Q: What does r²SCAN+rVV10 give for CaTe2Br (P-3m1)?
A: The cell volume per atom is 32.2 Å3/atom.

Task: estimate the optB88-vdW result for rock-salt titanium(IV) carbide (Fm-3m).
Answer: cell volume per atom 10.2 Å3/atom
When it is measured, the volume is 10.13 Å³/atom (diffraction).

Task: estimate the r²SCAN+rVV10 result for cubic Cs2NaErCl6 (Fm-3m).
Answer: cell volume per atom 29.6 Å3/atom

Q: What does DFT-PBE give for monoclinic YCo2B2 (C2/c)?
A: The cell volume per atom is 11.9 Å3/atom.
As measured, YCo2B2 (I4/mmm) has a volume of 11.84 Å³/atom (diffraction).

Task: estimate the DFT-r2SCAN result for orthorhombic lithium osmate (LiOsO3) (Pnna).
Answer: cell volume per atom 10.6 Å3/atom

Task: estimate the MACE-MPA-0 (machine-learned potential) result for bcc vanadium metal (+1.5% equibiaxial strain in (110)).
Answer: cell volume per atom 13.3 Å3/atom
When unstrained V (Im-3m) is measured, the volume is 13.89 Å³/atom (diffraction).

Q: What does r²SCAN+rVV10 give for cubic gallium(I) iodide (GaI) (Fm-3m)?
A: The cell volume per atom is 34.4 Å3/atom.

Q: What does DFT-PBEsol give for hexagonal LaAuGe (P63mc) (+0.75% equibiaxial strain in (0001))?
A: The cell volume per atom is 23.1 Å3/atom.
As measured, unstrained LaAuGe (P63mc) has a volume of 23.45 Å³/atom (diffraction).

Q: What does DFT-r2SCAN give for rhombohedral NaNGeO (R3m)?
A: The cell volume per atom is 17.4 Å3/atom.

Q: What does DFT (LDA) give for C54 titanium disilicide (Fddd) (+0.75% strain applied along the [010] axis)?
A: The cell volume per atom is 13.6 Å3/atom.
In experiments on unstrained TiSi2 (Fddd), the volume is 14.14 Å³/atom (diffraction).

Q: What does DFT-PBE give for trigonal Ni2BeSi2 (P-3m1)?
A: The cell volume per atom is 11.5 Å3/atom.

Task: estimate the PET-OMAD-S (machine-learned potential) result for A15 Mo3Ga (Pm-3n).
Answer: cell volume per atom 14.8 Å3/atom
Measurements on it find a volume of 15.06 Å³/atom (65 K, diffraction).